## LaInO3 (lanthanum indium oxide) [P63/mmc, #194], at a pressure of 8 GPa
SevenNet-0 (machine-learned potential) results
mean atomic volume: 15 A^3/atom
lab value: LaInO3 (Pnma) at ambient pressure: volume 13.97 Å³/atom (295 K, diffraction)

## Ga3Ni2Sc3 [P-62m, #189]
r2SCAN results
mean atomic volume: 17 A^3/atom

## NiCuO3 [P21/m, #11]
r2SCAN results
mean atomic volume: 10 A^3/atom

## Ru4Fe2La3 [P-1, #2]
r2SCAN results
mean atomic volume: 19 A^3/atom

## CdHgSe2 [Imma]
PBEsol results
mean atomic volume: 23 A^3/atom

## AlScYN3 [P3m1, #156]
LDA results
mean atomic volume: 11 A^3/atom

## C4H5NO4S [P-1, #2], -1% (100) biaxial strain
rVV10 results
mean atomic volume: 10 A^3/atom
lab value: unstrained C4H5NO4S (P-1): volume 10.29 Å³/atom (150 K, diffraction)

## Ca5Si2As6 [Pbam, #55]
r2SCAN results
mean atomic volume: 24 A^3/atom

## RhSbS4 [C2/m, #12]
r²SCAN+rVV10 results
mean atomic volume: 21 A^3/atom

## CuNi3Si2 [P6/mmm, #191]
AM05 results
mean atomic volume: 13 A^3/atom

## SnNi5La [P63/mmc, #194]
r2SCAN results
mean atomic volume: 15 A^3/atom

## Ag4TiSc5In2 [I4/mmm, #139]
r2SCAN results
mean atomic volume: 20 A^3/atom